Computed values

## monoclinic TaLaO4
r²SCAN, harmonic results
lowest optical phonon at Γ (negative if imaginary) by r2SCAN: 31 cm⁻¹
highest phonon at Γ without the LO shift by r2SCAN: 866 cm⁻¹
lowest phonon among the waves that double the cell (negative if imaginary) by r2SCAN: 24 cm⁻¹
most imaginary phonon (negative, or 0 if there is none) by r2SCAN: 0 cm⁻¹
top of the phonon spectrum by r2SCAN: 867 cm⁻¹
mean phonon frequency by r2SCAN: 333 cm⁻¹
measured: highest zone-centre phonon = 832 cm⁻¹ (polycrystal, 97.5% dense, infrared reflectivity fit)

## zirconium telluride (ZrTe) in P-6m2, #187, element: Te
r²SCAN+rVV10, harmonic results
lowest optical phonon at Γ (negative if imaginary) by r2SCAN: 203 cm⁻¹
highest phonon at Γ without the LO shift by r2SCAN: 207 cm⁻¹
lowest phonon among the waves that double the cell (negative if imaginary) by r2SCAN: 79 cm⁻¹
most imaginary phonon (negative, or 0 if there is none) by r2SCAN: 0 cm⁻¹
top of the phonon spectrum by r2SCAN: 221 cm⁻¹
mean phonon frequency by r2SCAN: 155 cm⁻¹

## TaSeS in P3m1, #156
r²SCAN+rVV10, harmonic results
lowest optical phonon at Γ (negative if imaginary) by r2SCAN: 154 cm⁻¹
highest phonon at Γ without the LO shift by r2SCAN: 359 cm⁻¹
lowest phonon among the waves that double the cell (negative if imaginary) by r2SCAN: 24 cm⁻¹
frequency of the most imaginary phonon by r2SCAN with dispersion forces (negative, or 0 if there is none): -66 cm⁻¹
top of the phonon spectrum by r2SCAN: 367 cm⁻¹

## lanthanum actinium aluminum oxide (LaAcAl2O6) in Fm-3m, #225
r²SCAN, harmonic results
lowest optical phonon at Γ (negative if imaginary) by r2SCAN: 28 cm⁻¹
highest phonon at Γ without the LO shift by r2SCAN: 755 cm⁻¹
lowest phonon among the waves that double the cell (negative if imaginary) by r2SCAN: 88 cm⁻¹
most imaginary phonon (negative, or 0 if there is none) by r2SCAN: 0 cm⁻¹
top of the phonon spectrum by r2SCAN: 755 cm⁻¹
mean phonon frequency by r2SCAN: 365 cm⁻¹

## aluminum molybdenum oxide (AlMoO4) in C2/m, #12
r²SCAN+D4, harmonic results
lowest optical phonon at Γ (negative if imaginary) by r2SCAN: 136 cm⁻¹
highest phonon at Γ without the LO shift by r2SCAN: 879 cm⁻¹
lowest phonon among the waves that double the cell (negative if imaginary) by r2SCAN: 76 cm⁻¹
most imaginary phonon (negative, or 0 if there is none) by r2SCAN: 0 cm⁻¹
top of the phonon spectrum by r2SCAN: 908 cm⁻¹
mean phonon frequency by r2SCAN: 450 cm⁻¹

## calcium cadmium nitride (Ca2Cd2N) in P-3m1, #164
r²SCAN, harmonic results
lowest optical phonon at Γ (negative if imaginary) by r2SCAN: 43 cm⁻¹
highest phonon at Γ without the LO shift by r2SCAN: 445 cm⁻¹
lowest phonon among the waves that double the cell (negative if imaginary) by r2SCAN: -10 cm⁻¹
most imaginary phonon (negative, or 0 if there is none) by r2SCAN: -10 cm⁻¹
top of the phonon spectrum by r2SCAN: 499 cm⁻¹

## Na3Zn2SbO6 in C2/m
r²SCAN, harmonic results
lowest optical phonon at Γ (negative if imaginary) by r2SCAN: 118 cm⁻¹
highest phonon at Γ without the LO shift by r2SCAN: 619 cm⁻¹
lowest phonon among the waves that double the cell (negative if imaginary) by r2SCAN: 71 cm⁻¹
most imaginary phonon (negative, or 0 if there is none) by r2SCAN: 0 cm⁻¹
top of the phonon spectrum by r2SCAN: 641 cm⁻¹
mean phonon frequency by r2SCAN: 315 cm⁻¹

## YRh4Be6 intermetallic in P-6m2, #187
r²SCAN, harmonic results
lowest optical phonon at Γ (negative if imaginary) by r2SCAN: -189 cm⁻¹
highest phonon at Γ without the LO shift by r2SCAN: 579 cm⁻¹
lowest phonon among the waves that double the cell (negative if imaginary) by r2SCAN: -147 cm⁻¹
most imaginary phonon (negative, or 0 if there is none) by r2SCAN: -189 cm⁻¹
top of the phonon spectrum by r2SCAN: 579 cm⁻¹

## ordered SrHf0.5Ti0.5O3 in I4/m, #87
r²SCAN, harmonic results
lowest optical phonon at Γ (negative if imaginary) by r2SCAN: -9 cm⁻¹
highest phonon at Γ without the LO shift by r2SCAN: 830 cm⁻¹
lowest phonon among the waves that double the cell (negative if imaginary) by r2SCAN: 29 cm⁻¹
top of the phonon spectrum by r2SCAN: 830 cm⁻¹

## CsCuCdS2 in I-4m2, element: Cu
r²SCAN+rVV10, harmonic results
lowest optical phonon at Γ (negative if imaginary) by r2SCAN: 30 cm⁻¹
highest phonon at Γ without the LO shift by r2SCAN: 272 cm⁻¹
lowest phonon among the waves that double the cell (negative if imaginary) by r2SCAN: -35 cm⁻¹
most imaginary phonon (negative, or 0 if there is none) by r2SCAN: -35 cm⁻¹
top of the phonon spectrum by r2SCAN: 306 cm⁻¹

## TiRh8Cu3Sn4 intermetallic in Pm-3m, #221, element: Sn
r²SCAN, harmonic results
lowest optical phonon at Γ (negative if imaginary) by r2SCAN: 78 cm⁻¹
highest phonon at Γ without the LO shift by r2SCAN: 256 cm⁻¹
lowest phonon among the waves that double the cell (negative if imaginary) by r2SCAN: 50 cm⁻¹
most imaginary phonon (negative, or 0 if there is none) by r2SCAN: 0 cm⁻¹
top of the phonon spectrum by r2SCAN: 256 cm⁻¹
mean phonon frequency by r2SCAN: 156 cm⁻¹

## gadolinium rhenium hydride (GdReH9) in P-6m2, #187, element: H
r²SCAN, harmonic results
lowest optical phonon at Γ (negative if imaginary) by r2SCAN: 91 cm⁻¹
highest phonon at Γ without the LO shift by r2SCAN: 2047 cm⁻¹
lowest phonon among the waves that double the cell (negative if imaginary) by r2SCAN: 57 cm⁻¹
most imaginary phonon (negative, or 0 if there is none) by r2SCAN: 0 cm⁻¹
top of the phonon spectrum by r2SCAN: 2047 cm⁻¹
mean phonon frequency by r2SCAN: 940 cm⁻¹